HSE gives orthorhombic YAlSe3 (space group Ama2, no. 40) an electronic permittivity of 5.09, a refractive index of 2.26, a birefringence of 0.274, a reflectance below the gap of 0.149 and an electronic polarisability of 19.9 Å³ per formula unit.

HSE gives tetragonal Cu2MgSiS4 (space group I-42m, no. 121) (on the lattice of Cu2CdSiS4) a theoretical band gap of 2.85 eV. Experiment gives unstrained Cu2MgSiS4 (Pmn21) a band gap of 3.2 eV (powder, UV/Vis/NIR diffuse reflectance).

rVV10 gives tetragonal ZnAl2SiAs4 (space group I-42m, no. 121) an elastic constant C33 of 100.7 GPa, an elastic constant C44 of 52.11 GPa, a Poisson's ratio (Hill average) of 0.244, a longitudinal speed of sound in a polycrystal of 5.438 km/s, a transverse speed of sound in a polycrystal of 3.163 km/s and an elastic Debye temperature of 366.5 K.

HSE gives orthorhombic Au2AgCu (space group Cmmm, no. 65) a lowest optical phonon at the zone centre (negative if imaginary) of 43.69 cm⁻¹.

r²SCAN predicts that the (11-21) surface of Fe7Co2 (space group P-3m1) has a surface energy of 2.79 J/m².

r²SCAN predicts that hexagonal La3NiGa3Sn2 (space group P-62m, no. 189) has an electrons per atom (filled shells, La 5d) of 2.2, a band centre from the Fermi level (filled shells, La 5d) of -2.21 eV, an electrons per atom (filled shells, La 4f) of 0.2, a band centre from the Fermi level (filled shells, La 4f) of -1.61 eV, an electrons per atom (filled shells, Ni 3d) of 8.8 and a band centre from the Fermi level (filled shells, Ni 3d) of -1.96 eV.

HSE predicts that orthorhombic bismuth phosphate (space group Cmcm, no. 63) has a theoretical smallest direct gap of 5.484 eV.

r2SCAN+D3(BJ) gives rhombohedral Pt3In2S2 (space group R-3m, no. 166) (on the lattice of Rh3In2S2) a density of states within about 0.2 eV of the Fermi level of 0.405 states/eV per atom.

r²SCAN gives orthorhombic NbRuIrPt (space group Pmmm, no. 47) an interband ε2 (3 eV) of 34 and an interband ε2 (5 eV) of 9.6.

GGA-PBEsol gives RbHgAlF6 (space group P312) (on the lattice of RbHgGaF6) (remark: without LO-TO splitting) a top optical phonon of 530 cm⁻¹.

r2SCAN+rVV10 predicts that orthorhombic Ag3(AsF6)F2 (space group C222, no. 21) has an energy above hull of 116 meV/atom, a cohesive energy of 3.31 eV/atom and a density of 4.86 g/cm³.

PET-MAD-S 1.6 (machine-learned potential) gives tetragonal RhIn2 (space group I4/mcm, no. 140) (remark: doubtful) a volume of 21.1 Å³ per atom.

r²SCAN gives orthorhombic Fe5Pd (space group Cmmm, no. 65) a density of 8.54 g/cm³, an energy above competing phases of 24 meV/atom, a cohesive energy of 4.59 eV/atom and a states at Fermi level of 0.57 per eV per atom.

r²SCAN predicts that tetragonal Y2WC2 (space group P4_2/mnm, no. 136) has a permittivity at 633 nm (ε1) of 1.3 and a permittivity at 633 nm (ε2) of 15.

PBE0 gives the Mg-Cu pair (Mg_Al–Cu_i) in alpha-aluminum oxide (remark: Mg_Al–Cu_i can rearrange into a lower defect) a transition level above valence band (+1/0) of 3.65 eV.

HSE gives tetragonal Ba2CoGe2O7 (space group P-42_1m, no. 113) a sizes of the largest moments within atomic spheres (Co) of 2.53 μB. Measurements on it find an ordered moment of 2.81 μB (melilite type, orthorhombic Cmm2 description, single crystal, for Co, 0 K, unpolarized single-crystal neutron diffraction).